{"formula": "rock-salt VH", "case": "(211) surface plane", "xc": "r2SCAN", "electron work function [eV]": 3.90}
{"formula": "ordered W₀.₅Mo₀.₅Si₂", "case": "(010) slab, thickness ≈ 8 Å, indexed as {001} in the underlying tetragonal cell", "xc": "PBEsol", "electron work function [eV]": 4.47}
{"formula": "MnP-type IrSi", "sg": "Pnma", "case": "(100) surface, 16.7 Å film", "experiment": "IrSi (Pnma): work function = 5.08 eV (photoemission in UHV)", "xc": "PBE", "electron work function [eV]": 4.95}
{"formula": "CrTa₃Te₃Se₅", "case": "two-dimensional (2D) nanosheet", "xc": "r2SCAN", "remark": "doubtful", "electron work function [eV]": 4.85}